* AsB<sub>4</sub>PSb<sub>2</sub> [I-42m]: DFT (PBEsol) mean atomic volume 15.1 Å^3/atom
* Ag<sub>4</sub>O<sub>4</sub>S [I-42m]: r2SCAN meta-GGA magnetization M 0.00 μB/atom
* orthorhombic La<sub>4</sub>Ni<sub>3</sub>O<sub>10</sub> [Cmce]: r2SCAN meta-GGA (remark: the magnetic order is undecided) maximum atomic magnetic moment μ<sub>max</sub> 1.30 μ_B, μ_0M_s 0.23 T, magnitude of the spin polarisation P at the Fermi energy 100 %, min(E<sub>non</sub>-FM) − E<sub>FM</sub> 0.0 meV per magnetic atom
* Co2ZrTl [Fm-3m]: r2SCAN meta-GGA ΔH<sub>f</sub> -0.05 eV atom⁻¹
* Li2CoOS [Pmma]: r2SCAN meta-GGA mass per unit volume 3.51 g/cm^3, E<sub>hull</sub> (compound itself excluded from the hull) 86 meV/atom
* yttrium gold oxide (YAuO<sub>2</sub>) [P6<sub>3</sub>/mmc], constrained to the YAgO<sub>2</sub> lattice: HSE06 hybrid DFT theoretical bandgap energy 3.29 eV
* thulium rhenium oxide (Tm<sub>6</sub>ReO<sub>12</sub>) [R-3]: r2SCAN meta-GGA crystal elongation from the Wulff construction 1, particle flatness (Wulff model) 1.14, fraction of the Wulff shape covered by the predominant {hkl} family 64 %, average surface energy of the equilibrium crystal shape 1.09 J m⁻², formation energy of a 5 nm nanoparticle -3.451 eV atom⁻¹, sphericity of the equilibrium crystal shape 0.86
* indium aluminum nitride (InAlN<sub>2</sub>) [Pmc2<sub>1</sub>], constrained to the GaAlN<sub>2</sub> lattice: r2SCAN+D3(BJ) hole effective mass (harmonic mean over directions) 0.877 m_e
* Hf2NbN3 [P63/mmc]: r2SCAN meta-GGA mean atomic volume 11.3 Å^3/atom
* lanthanum nickel indium iodide (La<sub>8</sub>Ni<sub>5</sub>In<sub>3</sub>I<sub>3</sub>) [P-6m2]: the learned potential PET-OMATPES, at its own relaxed structure and not DFT's MLIP-relaxed volume 31.41 Å^3/atom, formation energy ΔE<sub>f</sub> with structures relaxed and evaluated by a machine-learned interatomic potential -0.712 eV atom⁻¹, machine-learned force field energy above the hull of competing phases at MLFF-optimised geometries 79 meV/atom
* tantalum zirconium carbide (TaZrC<sub>2</sub>) [P-4m2]: DFT (PBEsol) mass per unit volume 8.291 g/cm^3, mean distance to the closest neighbouring atom 2.102 angstrom, cell length a 3.462 angstrom, c-axis length 4.950 angstrom, average distance from the Zr site to its 4 nearest neighbors 2.184 angstrom
* Mn2PtAl2 [C2/m]: r2SCAN+rVV10 ΔH<sub>f</sub> -0.53 eV atom⁻¹
* strontium silicide (SrSi<sub>2</sub>) [P-3m1]: WC ΔH<sub>f</sub> -0.48 eV atom⁻¹; vs measured: SrSi2 (I41/amd): formation enthalpy -0.4177 eV/atom (298 K, Knudsen effusion mass spectrometry and weight loss)
* Si: the Si(001) surface with 2 F and 1 Si added, structure edd84a: r2SCAN meta-GGA energy relative to the starting structure 0.23 eV
* BrCaO<sub>2</sub>Sb [P2<sub>1</sub>/m]: r2SCANh mean atomic volume 20.2 Å^3/atom
* beryllium chromium oxide (BeCr<sub>2</sub>O<sub>7</sub>) [I4<sub>1</sub>]: r2SCAN+U mean atomic volume 27.2 Å^3/atom
* cesium potassium beryllium oxide (CsKBe<sub>2</sub>O<sub>3</sub>) [C2/m]: HSE06 hybrid DFT theoretical smallest valence-to-conduction band separation at the same k-point 3.51 eV
* platinum cadmium phosphide (Pt<sub>5</sub>CdP) [P4/mmm]: r2SCAN meta-GGA theoretical bandgap energy 0.00 eV
* RbSb(BO3)2 [R-3m]: r2SCAN meta-GGA ΔH<sub>f</sub> -2.16 eV atom⁻¹
* sodium lithium rhodium oxide (NaLi<sub>2</sub>Rh<sub>3</sub>O<sub>6</sub>) [C2/m]: PET-OMAD-S (machine-learned potential) transverse wave speed c<sub>T</sub> in a polycrystalline solid 3.048 km s⁻¹, Debye temperature (elastic) 472.6 K
* cesium lithium hafnium telluride (Cs<sub>2</sub>Li<sub>2</sub>HfTe<sub>4</sub>) [C222]: r2SCAN meta-GGA ΔH<sub>f</sub> -1.24 eV atom⁻¹
* LiCoBO3 [Cc], double counting: following, kelvin: 600: PBEsol+DMFT at 600 K magnetic-ion contribution to the states at the poorer edge of the DMFT gap (0 if there is no gap or a wide band sets it) 87 %, mean persistent Co moment (DMFT) 2.9 μ_B
* thallium calcium fluoride (Tl<sub>4</sub>CaF<sub>6</sub>) [R-3]: r2SCAN meta-GGA mass per unit volume 6.75 g/cm^3, E<sub>hull</sub> (compound itself excluded from the hull) 46 meV/atom, atomisation energy per atom 3.91 eV atom⁻¹
* barium lead oxide (Ba<sub>2</sub>PbO<sub>3</sub>) [Cm]: the Bethe-Salpeter equation (on r2SCAN's bands) Bethe-Salpeter binding energy E<sub>b</sub> of the first singlet exciton 0.563 eV, E(first bright exciton) − E(S<sub>1</sub>) 0.000 meV, total oscillator strength of the lowest bright exciton 1.77 per nm³, oscillator strength f of the lowest-energy bright exciton, maximized over light polarization 5.3 per nm³, E(S<sub>1</sub>) − E(T<sub>1</sub>) 256.8 meV
* IrGe [Pnma]: r2SCAN meta-GGA bulk modulus 186 GPa
* CdZnTe2 [R3m]: DFT (PBEsol) elastic stiffness constant C<sub>33</sub> 81.13 GPa, elastic stiffness constant C<sub>44</sub> 15.71 GPa, Poisson's ratio from the Hill-averaged bulk and shear moduli 0.324, longitudinal sound velocity v<sub>l</sub> (polycrystalline) 3.444 km s⁻¹, transverse wave speed c<sub>T</sub> in a polycrystalline solid 1.756 km s⁻¹, Debye temperature (elastic) 186.5 K
* rubidium vanadium oxide (Rb<sub>2</sub>VO<sub>3</sub>) [Cmcm]: r2SCAN+U magnetization M 0.00 μB/atom
* intermetallic Ba<sub>2</sub>Pd<sub>4</sub>GaSn [P2/m]: r2SCAN+rVV10 magnetization M 0.00 μB/atom
* Al<sub>3</sub>AsSb<sub>2</sub> [I-4m2]: PET-MAD-S 1.6 (machine-learned potential) frequency of the lowest Γ-point optical mode (negative values denote imaginary frequencies) 65.64 cm^-1, average lattice thermal conductivity at room temperature 34.25 W/(m·K), lattice contribution to the thermal conductivity normal to the c axis at room temperature 37.23 W/(m·K), isotopically pure lattice thermal conductivity κ<sub>pure</sub> at room temperature, averaged over x, y and z 35.02 W/(m·K)
* platinum telluride (PtTe) [P4<sub>2</sub>/mmc]: DFT-LDA mean atomic volume 25.9 Å^3/atom; vs measured: PtTe (P63/mmc): volume 19.93 Å³/atom (diffraction)
* HgZn2SeTe2 [I-4m2]: DFT (PBEsol) ΔH<sub>f</sub> -0.36 eV atom⁻¹
* copper hafnium telluride (CuHf<sub>2</sub>Te<sub>6</sub>) [Pm]: r2SCAN+rVV10, from the Fermi surface directionally averaged Drude plasma energy 3.88 eV